Crystal & Symmetry & Case & Theory & Remark & Result & lab value \\
\hline
NaCaAu$_{3}$P$_{2}$ & R$\bar{3}$m & ISPIN = 1 & r²SCAN & - & formation energy per atom -0.55 eV per atom & - \\
Ta$_{3}$Nb$_{2}$As$_{4}$ & Cm & - & r²SCAN & - & magnetic moment per atom 0.00 Bohr magnetons per atom & - \\
zinc-blende aluminum arsenide & - & - & HSE & - & theoretical electronic band gap 2.22 eV & band gap = 2.16 eV (cubic, indirect) \\
galena (lead sulfide) & - & - & HSE06@PBE & - & theoretical electronic band gap 0.62 eV & band gap = 0.4 eV (bulk) \\
Ca3Mg3Te2O12 & R3 & - & r²SCAN & without LO-TO splitting & highest phonon wavenumber at q = 0 (without LO–TO splitting) 773 cm^-1 & - \\
cesium hexafluorohafnate & Fm$\bar{3}$m & - & r²SCAN & - & clamped-ion permittivity ε$_{∞}$ computed with the r2SCAN functional 2.06 & - \\
CdInAlS$_{4}$ & R3m & sheet, 2-layer & PET-MAD-S 1.6+D3(BJ) (machine-learned potential) & - & cleavage energy E$_{cl}$ 0.28 J m-2 & - \\
CsFe$_{2}$As$_{2}$ & I4/mmm & - & r²SCAN & - & volume per atom 24.3 A^3/atom & - \\
delafossite copper aluminum oxide & R$\bar{3}$m & - & GGA-PBEsol & doubtful & harmonic average of the effective mass of holes over crystal directions 2.551 m_e & hole mass = 0.6 m_e (delafossite 3R, single crystal, in the basal plane, 300 K, ARPES) \\
ScGa2AlO6 & R3 & +2.4% uniaxial strain along [0001] & GGA-PBE & - & harmonic average of the effective mass of holes over crystal directions 2.236 m_e & - \\
HfMoC & R3m & - & r²SCAN & - & density of electronic states g(E) within roughly 0.2 eV on either side of the Fermi level 0.597 states/eV per atom; mean Fermi speed 3.313 10⁵ m/s & - \\
HfPtSi & F$\bar{4}$3m & - & GGA-PBEsol & - & static k value 19.1 & - \\
NaLi$_{2}$Sb & Fm$\bar{3}$m & - & DFT-LDA & - & formation energy per atom -0.63 eV per atom & - \\
CaGe$_{2}$O$_{5}$ & Pbam & - & r²SCAN, averaged at 300 K & - & direction-averaged hole mass 6.40 m_e & - \\
Sc2YN3 & I4/mmm & - & GGA-PBEsol & without LO-TO splitting & highest phonon wavenumber at q = 0 (without LO–TO splitting) 587 cm^-1 & - \\
BaGe(BO3)2 & R-3 & compare: mixture & LDA against the same mixture & - & ΔE$_{LDA}$ vs. competing-phase mixture 43 meV/atom & - \\
InAlPAs & P3m1 & -0.75% biaxial strain in the (0001) plane & AM05 & - & strain energy 1.313 meV/atom; average of the two in-plane principal stresses (tension taken as positive) -1.142 GPa & - \\
SrZnAl$_{3}$ & I4mm & - & r²SCAN & - & elastic shear modulus 49 GPa; Young's modulus 116 GPa & - \\
zinc indium sulfide & P2$_{1}$/m & - & r²SCAN & - & crystallographic density D$_{x}$ 4.28 g/cm³; energy relative to competing phases 0 meV/atom; E$_{coh}$ per atom 3.41 eV per atom & ZnIn2S4 ((III)a layered polytype, R3m): density = 4.38 g/cm³ \\
cubic perovskite RbMgF3 & Pm-3m & - & DD-r²SCANH with spin-orbit coupling & - & theoretical electronic band gap 13.31 eV & - \\
Cs$_{3}$Nb$_{2}$Cl$_{9}$ & P6$_{3}$/mmc & - & r²SCAN+rVV10 & the magnetic order is undecided & largest local moment 0.55 μ_B & - \\
CsSi$_{4}$(SeH)$_{3}$Se$_{7}$ & R3 & - & r²SCAN+rVV10 & - & magnetic moment per atom 0.00 Bohr magnetons per atom & - \\
SiGe & I212121 & - & GGA-PBEsol & - & G$_{VRH}$ 56.42 GPa; Young's modulus (Voigt–Reuss–Hill average) 137.4 GPa; ν (Hill average) 0.218; Vickers hardness predicted by an empirical model 8.519 GPa; aggregate compressional wave velocity V$_{P}$ 6.313 km/s & - \\
SnHf3O8 & Immm & - & r²SCAN & - & formation energy per atom -3.27 eV per atom & - \\